First-principles data

Calculations on an As-on-Al substitution in glassy Zr2Al2O7 with HSE06 (remark: this method missed its lab check; a learned potential made the glass) yield a standard deviation over sites of the vertical level above valence band (charge +1 to +2) of 0.45 eV, a standard deviation over sites of the vertical level above valence band (charge +1 to 0) of 0.41 eV, a standard deviation over sites of the vertical level above valence band (charge 0 to +1) of 0.27 eV and a standard deviation over sites of the vertical level above valence band (charge -1 to 0) of 0.48 eV.
Calculations on Pt5Si2 (C2/c) with PBEsol yield a formation energy of -0.54 eV per atom.
With PET-OMAD-S (machine-learned potential), we obtain for a neutral Ti-on-Ge antisite defect in GeIrTi (Pnma) (supercell size: 24 atoms, reference: pure elements) a formation energy of 1.31 eV.
Calculations on Mg3In2Sn4 (C2/m) with r²SCAN yield a field gradient Vzz (In) of 4.57 ×10²¹ V/m², a field gradient's asymmetry (In) of 0.64, a quadrupole coupling size (In) of 85.3 MHz and a highest NQR line (In) of 13.7 MHz.
Calculations on C13H20Br2N4Ni (P-1) with r2SCAN+rVV10 yield a magnetic moment of 0.05 μB per atom.
With CAM-B3LYP, we obtain for CdGeP2 chalcopyrite (geometry: r2SCAN) a calculated band gap of 4.04 eV. When it is measured, the band gap is 1.8 eV.
With PBEsol, we obtain for a neutral Ru vacancy (next to 7 Al, 6 Ru and 1 Ta) in Al5Ru6Ta (Cmmm) (supercell size: 36 atoms, reference: pure elements) a formation energy of 2.00 eV.
Calculations on AgCaSn2 (Cmcm) with r²SCAN yield a colour CIELAB (L*) of 77, a colour CIELAB (a*) of 4, a colour CIELAB (b*) of -4 and a colour CIELAB (C*) of 5.
With r2SCAN+rVV10, we obtain for Br2PuSe2 (P-1) a mean Bader charge (Pu) of 1.89 e, a mean Bader charge (Se) of -0.34 e and a mean Bader charge (Br) of -0.60 e.
Calculations on Ba2IrO6Ru (R-3m) with r2SCAN + SOC yield an orbital moments (spins along a, Ru) of -0.037 μB.
Calculations on Ag7F31Te6 (P1) with r²SCAN yield a mean Bader charge (Ag) of 0.84 e, a mean Bader charge (Te) of 2.77 e and a mean Bader charge (F) of -0.73 e.
Calculations on EuO6SnTe (P312) with r²SCAN yield a mean phonon frequency of 340 cm-1, a Debye temperature of the mean phonon frequency of 653 K, a zero point energy of 63.3 meV/atom and an isochoric specific heat at 298 K of 0.353 J/(g K).